DFT results

| crystal | space group | system | method | remark | result | expt. |
|---|---|---|---|---|---|---|
| Co5 Ru1 | Cm | - | r2SCAN | - | Drude plasma frequency 4.39 eV; square root of the mean-square Fermi velocity 3.64 ×10⁵ m/s; resistivity–mean free path product (ρλ) 11.4 ×10⁻¹⁶ Ω m²; lowest plasma frequency ω$_{p}$ 2.87 eV; plasma frequency along the direction where it is highest 5.48 eV; ρλ along the most favorable axis 7.73 ×10⁻¹⁶ Ω m² | - |
| Bi1 O3 Sc1 | P$\bar{3}$m1 | - | r2SCAN | - | calculated minimum direct energy gap 2.372 eV | - |
| Ga10 Pd1 Y2 | I4/mmm | - | r2SCAN | - | free-carrier plasma energy without interband screening 3.86 eV; minimum unscreened plasma energy over polarizations 1.99 eV; lowest plasmon energy ħω_pl 14.15 eV; localized surface plasmon resonance quality factor −ε$_{1}$/ε$_{2}$ at 633 nm 0.08; percentage of solar radiation absorbed by an opaque slab 35 %; visible light transmittance of a 10 nm film 13 % | - |
| Ba1 Ir2 P2 | I4/mmm | - | r2SCAN | - | free-carrier plasma energy without interband screening 4.31 eV; minimum unscreened plasma energy over polarizations 4.11 eV; lowest plasmon energy ħω_pl 13.80 eV; percentage of solar radiation absorbed by an opaque slab 56 %; visible light transmittance of a 10 nm film 40 %; spectral width of the indefinite-permittivity range 0.00 eV | - |
| ordered BaHf$_{0.5}$Zr$_{0.5}$O$_{3}$ | Fm$\bar{3}$m | -3% biaxial strain in the (001) plane, other dimensions held | r2SCAN | - | nearest-neighbor distance averaged over all atoms 2.204 angstrom; shortest Zr nearest-neighbour distance 2.040 angstrom; maximum first-shell Zr–neighbour separation r$_{max}$ 2.106 angstrom | - |
| Li2 Pd3 Zn1 | P4/mmm | - | LDA (VWN) | - | average DOS within approximately ±0.2 eV of the Fermi level 0.200 states/eV per atom | - |
| Er1 Pd1 Sb1 | F$\bar{4}$3m | - | HSE06 | 4f levels left out | calculated E$_{g}$ (direct) 1.28 eV; calculated band gap with SOC 0.36 eV | band gap 0.28 eV (polycrystal, Arrhenius slope of high-temperature resistivity) |
| CsRb2AcF6 | C2/m | - | r2SCAN | - | calculated minimum vertical band gap in the presence of SOC 5.78 eV | - |
| Al3 Ga2 O8 | C2/m | - | r2SCAN | - | enthalpy of formation -2.6 eV per atom | - |
| GeSi2 | I41/amd | (110) surface, 6.9 Å film, hydrogen-capped | HSE06 | - | surface ionization potential 5.6 eV | - |
| Ga5 Mn1 Sc1 | P4/mmm | - | r2SCAN | - | enthalpy of formation -0.4 eV per atom | - |
| In1 Pt2 Y1 | P6$_{3}$/mmc | - | r2SCAN | - | real part of the dielectric function at 633 nm -3.8; optical dielectric constant (imaginary part, 633 nm) 13 | - |
| WS2 on GaTe | - | - | r2SCAN+rVV10 | - | binding energy E$_{b}$ 14.5 meV/Å²; d$_{interlayer}$ 3.65 angstrom; interfacial dipole step ΔV 0.0443 eV | - |
| Ca6 O1 Si2 | Fm$\bar{3}$m | - | r2SCAN | - | n-type DOS effective mass 0.39 m_e; N$_{c}$ at room temperature 6e+18 per cm³; energy of the next conduction band above the lowest one 0.00 eV; hole effective mass 2.1 m_e; density-of-states mass m$_{d}$* for holes 8.7 m_e; N$_{v}$ at room temperature 6.4e+20 per cm³ | - |
| huntite-type YGa3(BO3)4 | R32 | - | r2SCAN | - | V/N 10 Å^3/atom | - |
| Cu1 La1 Se3 Sr1 | Pnma | - | HSE06 | - | calculated E$_{g}$ (direct) 2.08 eV | - |